Simulation summary

DFT (PBEsol) run on Zr in Fm-3m finished: mean linear thermal expansion coefficient at 300 K = 7.405 10⁻⁶/K, mean Grüneisen parameter at 300 K = 1.131, heat capacity at constant pressure at 300 K = 25.47 J/(mol K), entropy at 298.15 K = 43.21 J/(mol K) [lab value: Zr (II): standard entropy = 9.18 cal/(mol K) (298 K); Zr (P63/mmc): linear thermal expansion coefficient = 5.7 10⁻⁶/K (polycrystal, 298 K, CRC Handbook value), Grüneisen parameter = 0.77 (at normal volume (V/V0 = 1)); Zr (hexagonal, P63/mmc): heat capacity = 25.4 J/(mol K) (293 K)]